Boltzmann equation in r2SCAN gives ordered CsHg0.75Zn0.25GaTe3 (space group C2/c) (temperature: 300) an average lattice thermal conductivity at 300 K from the Boltzmann transport equation with r2SCAN of 0.32 W/m·K, a smallest eigenvalue of the κ_L tensor at 300 K (r2SCAN-BTE) of 0.18 W/m·K, a κ_L,max/κ_L,min at 300 K (r2SCAN, BTE) of 2.14, a mean phonon Γ/ω (r2SCAN, 300 K) of 4.6 % and a wave-like tunneling fraction of the lattice thermal conductivity at 300 K calculated with r2SCAN of 38 %. Boltzmann equation in r2SCAN+rVV10 predicts that BeCl2 (space group P42/nmc) (temperature: 300) has an average lattice thermal conductivity at 300 K from the Boltzmann transport equation with r2SCAN of 18.26 W/m·K, a smallest eigenvalue of the κ_L tensor at 300 K (r2SCAN-BTE) of 1.10 W/m·K, a mode-averaged phonon linewidth normalized by frequency at 300 K in r2SCAN with van der Waals corrections of 1.1 % and a r2SCAN BTE coherent share of κ_lat at 300 K of 1.00 %. Boltzmann equation in r2SCAN predicts that Cu2SiTe3 (space group Pnma) (temperature: 300) has an average lattice thermal conductivity at 300 K from the Boltzmann transport equation with r2SCAN of 1.76 W/m·K, a smallest eigenvalue of the κ_L tensor at 300 K (r2SCAN-BTE) of 1.65 W/m·K, a κ_L,max/κ_L,min at 300 K (r2SCAN, BTE) of 1.18, a mean relative spectral width of the phonon modes at 300 K from Boltzmann transport theory at the r²SCAN level of 2.81 % and a r2SCAN BTE coherent share of κ_lat at 300 K of 6.85 %. Boltzmann equation in r2SCAN+rVV10 gives Co4LaSb9Sn3 (space group R3) (temperature: 300) an average lattice thermal conductivity at 300 K from the Boltzmann transport equation with r2SCAN of 4.00 W/m·K, a smallest eigenvalue of the κ_L tensor at 300 K (r2SCAN-BTE) of 3.94 W/m·K, a κ_L,max/κ_L,min at 300 K (r2SCAN, BTE) of 1.05, a mean relative spectral width of the phonon modes at 300 K from Boltzmann transport theory at the r²SCAN level of 0.73 % and a r2SCAN BTE coherent share of κ_lat at 300 K of 4.35 %. Boltzmann equation in r2SCAN predicts that scheelite GeO4Zr (temperature: 300) has an average lattice thermal conductivity at 300 K from the Boltzmann transport equation with r2SCAN of 13.33 W/m·K, a lowest directional κ_L at 300 K (r2SCAN) of 9.60 W/m·K, a κ_L,max/κ_L,min at 300 K (r2SCAN, BTE) of 1.59, a mean relative spectral width of the phonon modes at 300 K from Boltzmann transport theory at the r²SCAN level of 1.09 % and a r2SCAN BTE coherent share of κ_lat at 300 K of 2.87 %. Boltzmann equation in r2SCAN gives MoO6Sr3 (space group P21/c) (temperature: 300) an average lattice thermal conductivity at 300 K from the Boltzmann transport equation with r2SCAN of 1.33 W/m·K, a smallest eigenvalue of the κ_L tensor at 300 K (r2SCAN-BTE) of 1.19 W/m·K, a κ_L,max/κ_L,min at 300 K (r2SCAN, BTE) of 1.19, a mean phonon Γ/ω (r2SCAN, 300 K) of 5.0 % and a wave-like tunneling fraction of the lattice thermal conductivity at 300 K calculated with r2SCAN of 43 %. Boltzmann equation in r2SCAN predicts that chalcopyrite CuGaS2 (temperature: 300) has an average lattice thermal conductivity at 300 K from the Boltzmann transport equation with r2SCAN of 11.04 W/m·K, a smallest eigenvalue of the κ_L tensor at 300 K (r2SCAN-BTE) of 10.56 W/m·K, a κ_L,max/κ_L,min at 300 K (r2SCAN, BTE) of 1.14 and a mean phonon Γ/ω (r2SCAN, 300 K) of 2.8 %. Experimentally, it has a thermal conductivity of 9.3 W/(m K) (295 K). Boltzmann equation in r2SCAN+rVV10 gives BeHg2Te3 (space group Cc) (temperature: 300) an average lattice thermal conductivity at 300 K from the Boltzmann transport equation with r2SCAN of 0.67 W/m·K, a smallest eigenvalue of the κ_L tensor at 300 K (r2SCAN-BTE) of 0.56 W/m·K, a κ_L,max/κ_L,min at 300 K (r2SCAN, BTE) of 1.44, a mean relative spectral width of the phonon modes at 300 K from Boltzmann transport theory at the r²SCAN level of 5.10 % and a r2SCAN BTE coherent share of κ_lat at 300 K of 14.78 %. Boltzmann equation in r2SCAN gives O8Pd3Sn (space group Pm) (temperature: 300) an average lattice thermal conductivity at 300 K from the Boltzmann transport equation with r2SCAN of 47.57 W/m·K, a lowest directional κ_L at 300 K (r2SCAN) of 4.16 W/m·K, a r2SCAN anisotropy ratio (max/min) of the lattice thermal conductivity κ_L at 300 K of 25.2, a mean phonon Γ/ω (r2SCAN, 300 K) of 0.4 % and a r2SCAN BTE coherent share of κ_lat at 300 K of 0.63 %.